Simulation summary

According to MACE-MPA-0 (machine-learned potential), tetragonal Sc2GaAlN4 in I-4 (+0.8% (001) biaxial strain) has a volume per atom of 12.9 A^3/atom.
According to LDA, SrYAl3Ga in R3m has a volume per atom of 20.3 A^3/atom.
At the r²SCAN level, rhombohedral CaZnAl in R-3m shows a volume per atom of 20.3 A^3/atom.
At the r²SCAN level, rhombohedral ScCo2TaO6 in R3 (remark: doubtful: the cells may be in different spin or electronic states, so their differences needn't come from the stated change) shows a volume per atom of 10.6 A^3/atom.
According to r2SCAN+rVV10, triclinic Y2Th4SnSe12 in P-1 has a volume per atom of 25.7 A^3/atom.
Measurements on unstrained CdIn2O4 (Fd-3m) find a volume of 13.75 Å³/atom (diffraction). According to r²SCAN, spinel CdIn2O4 in Fd-3m (-0.5% uniaxial strain along [001]) has a volume per atom of 13.9 A^3/atom.
According to MACE-MPA-0 (machine-learned potential), rhombohedral Cd2Mn3SSe4 in R3m (remark: not the ground state) has a volume per atom of 27.2 A^3/atom.
According to PBEsol, orthorhombic VMoGe4 in Cmmm has a volume per atom of 14.6 A^3/atom.